DFT results

## tetragonal double perovskite Sr2CdWO6 (I4/m)
r2SCAN+rVV10 results
volume: 13.5 Å³/atom

## CrB-type ZrNi, under biaxial strain of -1.6% in the (001) plane
r2SCAN meta-GGA results
volume: 16.3 Å³/atom
measured: unstrained ZrNi (Cmcm): volume 16.65 Å³/atom (diffraction)

## rock-salt strontium monotelluride (Fm-3m)
PET-OMAD-S (machine-learned potential) results
volume: 36.1 Å³/atom

## Fe3Cr5O12 (R3)
r2SCAN meta-GGA results
volume: 9.8 Å³/atom

## silver thioaluminate (P3m1), uniaxial strain ε = +1.5% along [0001]
DFT (PBEsol) results
volume: 18.0 Å³/atom
measured: unstrained AgAlS2 (P3m1): volume 18.14 Å³/atom (diffraction)

## hexagonal InGaO3 (P63/mmc)
DFT (PBEsol) results
volume: 11.8 Å³/atom
measured: volume 11.42 Å³/atom (diffraction)

## 211 MAX phase Ti2AlC
PW91 results
volume: 14.0 Å³/atom

## LiAgI2 (I-42d)
r2SCAN meta-GGA results
volume: 34.1 Å³/atom

## thortveitite-type indium pyrosilicate
MACE-MPA-0 (machine-learned potential) results
volume: 12.4 Å³/atom
measured: volume 11.89 Å³/atom (300 K, diffraction)

## AlB2P3 (I-4m2)
r2SCAN meta-GGA results
volume: 14.3 Å³/atom

## Pb2ZnTe3 (I4/mmm)
DFT (PBE) results
volume: 32.2 Å³/atom

## Rb2KGaF6 (R3)
r2SCAN meta-GGA results
volume: 17.8 Å³/atom

## vacancy-ordered double perovskite rubidium hexabromostannate(IV)
r2SCAN+rVV10 results
volume: 33.0 Å³/atom

## CuAl4 (I4/mmm)
PET-OMAD-S (machine-learned potential) results
volume: 14.9 Å³/atom

## Li3BaMg (C2)
r2SCAN meta-GGA results
volume: 30.2 Å³/atom

## P4S12 (P1)
r2SCAN+D4 results
volume: 30.0 Å³/atom

## BaGaGe (P-6m2)
r2SCAN+rVV10 results
volume: 27.2 Å³/atom

## AuIn2 (Fm-3m), uniaxial strain ε = -0.5% along [001]
DFT (PBE) results
volume: 24.7 Å³/atom
measured: unstrained AuIn2 (Fm-3m): volume 22.91 Å³/atom (diffraction)

## rock-salt YN (Fm-3m)
DFT (PBEsol) results
volume: 14.3 Å³/atom
measured: volume 14.50 Å³/atom (diffraction)

## zinc-blende gallium monoarsenide (F-43m)
PET-OMAD-S (machine-learned potential) results
volume: 22.7 Å³/atom
measured: volume 22.59 Å³/atom (diffraction)

## barium difluoride (P2_1/m)
DFT (PBE) results
volume: 18.9 Å³/atom
measured: BaF2 (Fm-3m): volume 19.86 Å³/atom (diffraction)

## Cu2Al3 (P-3m1)
rVV10 results
volume: 15.2 Å³/atom

## chalcopyrite-type LiPN2
DFT (PBEsol) results
volume: 9.3 Å³/atom
measured: volume 9.31 Å³/atom (diffraction)

## HfRuN (P3m1)
MACE-MPA-0 (machine-learned potential) results
volume: 13.3 Å³/atom